DFT results

| Compound | Symmetry | measured | Functional | Volume [Å³/atom] |
|---|---|---|---|---|
| tetragonal Cd$_{12}$Ge$_{17}$B$_8$O$_{58}$ | No. 81 | volume = 11.02 Å³/atom (293 K, diffraction) | rev-vdW-DF2 | 11.3 |